Simulation summary

hexagonal Ca3SbBO3 (P63/mmc, No. 194) / DFT (r2SCAN) / compression modulus 67 GPa
orthorhombic Ba2CrTe3 (Pnma, No. 62) / r²SCAN+rVV10 / μ_0M_s 0.22 T / spin polarization ratio at the Fermi level 100 %
CaF2 (Fm-3m), at 300 K / DFT (r2SCAN) / phonon thermal conductivity (κph) 11 W/mK / phonon thermal conductivity of the isotopically pure crystal 11 W/mK / lattice thermal conductivity of a polycrystal with 100 nm grains 8.8 W/mK / phononic thermal diffusivity 4.1 mm²/s / constant-volume heat capacity 2.70 MJ/(m³ K) / specific-heat-weighted anharmonic phonon linewidth in percent of frequency 2.6 [observed: thermal conductivity 10 W/(m K) (fluorite, 273 K)]
monoclinic CoGeAsO6 (C2/c, No. 15) / r²SCAN+U / E_form -1.45 eV/atom
orthorhombic LiMnUS4 (Imma, No. 74) / DFT (r2SCAN) / nearest-neighbour Li–S distance 2.49 Å / nearest-neighbour Mn–S distance 2.57 Å / nearest-neighbour U–S distance 2.57 Å
tetragonal CdZn2S2Se (I-4m2, No. 119), under 3 GPa / DFT (PBEsol) / lowest Γ-point phonon frequency excluding acoustic modes (imaginary reported as negative) 55.77 cm-1 / orientation-averaged phonon thermal conductivity at 300 K 10.79 W/mK / κ_lat ⊥ c at 300 K 11.90 W/mK / direction-averaged lattice contribution to the thermal conductivity at 300 K with every element isotopically pure 11.19 W/mK
tetragonal magnesium sulfide (P42/mnm, No. 136) / hybrid DFT (HSE06) (remark: without LO-TO splitting) / highest Γ-point phonon frequency 366 cm-1 [observed: MgS (Fm-3m): highest zone-centre phonon 240 cm⁻¹ (infrared spectroscopy)]
trigonal Ba3Te2Se (P-3m1, No. 164), calculated at 300 K / r²SCAN+rVV10 / force from third-order IFCs as % of that from second-order IFCs at classical thermal displacements 20 / percentage of the inverse lifetime of heat-carrying phonons due to four-phonon collisions 15 / off-diagonal contribution to lattice thermal conductivity in percent 2
Cu2Al2Te3Se (C2), (001) surface, ending in Cu over Te, from the bulk band edges / hybrid DFT (HSE06) / valence band maximum below the vacuum level 5.39 eV
MgCuAl (Cmcm) / DFT (r2SCAN) / Cu NQCC (absolute value) 5.47 MHz / highest zero-field quadrupole resonance frequency of the Cu nuclei 2.74 MHz / EFG tensor eigenvalue Vzz for Al 3.32 ×10²¹ V/m² / EFG asymmetry parameter η at the Al site 0.24 / Al NQCC (absolute value) 11.8 MHz / highest zero-field quadrupole resonance frequency of the Al nuclei 3.49 MHz
monoclinic Cu2ZnIn2S5 (Cm, No. 8), Zn-on-In antisite, at (0.8, 0, 0.82), Wyckoff 2a / hybrid DFT (HSE06) / charge-state transition level (-/0) referenced to the VBM 0.09 eV / charge-state transition level (-/0) under the CBM 1.07 eV
monoclinic Ag3(PO4)2 (P21/c, No. 14) / hybrid DFT (HSE06) / calculated lowest direct bandgap 1.58 eV
rhombohedral La2Y2In (R-3m, No. 166) / DFT (r2SCAN) / spectral extent of optical hyperbolicity 0.00 eV / average interband dielectric loss factor ε″ over the 800–2500 nm band 35
monoclinic ZnFeSi2O6 (C2/c, No. 15) / r²SCAN+U / Pugh's ratio B/G 1.79 / longitudinal wave velocity 6.47 km/s / speed of sound (transverse waves) 3.66 km/s / mean sound velocity vm 4.07 km/s / θD 540 K / κL,min 1.5 W/mK
TaMo6 (R-3) / DFT (r2SCAN) / unscreened Drude plasma frequency ħω_p 7.36 eV / smallest principal Drude plasma energy ħω_p 7.30 eV / lowest plasmon energy 11.11 eV / plasmonic figure of merit −ε′/ε″ at 633 nm 0.05 / percentage of solar radiation absorbed by an opaque slab 34 % / fraction of daylight transmitted by a 10-nm-thick film 15 %
orthorhombic Ca3GaGe3 (Imm2, No. 44) / DFT (r2SCAN) / DOS(EF) 0.35 per eV per atom